First-principles data

formula, space group, theory, result, expt.
SrCd2P2, "P-3m1, no. 164", DFT (r2SCAN), "ρ 5.176 g/cm3; mean distance to the closest neighbouring atom 2.740 Å; a 4.358 Å; c-axis lattice parameter 7.302 Å; ⟨d_NN⟩ (P site, 7-fold coordination) 2.870 Å", "a = 4.338 Å (powder, Guinier X-ray diffraction)"
Lu2Ga2SiGe3O14, C2/m, r2SCAN+D3(BJ), "orientationally averaged electronic relative permittivity ε_r,∞ 4.134; directionally averaged long-wavelength refractive index 2.033", -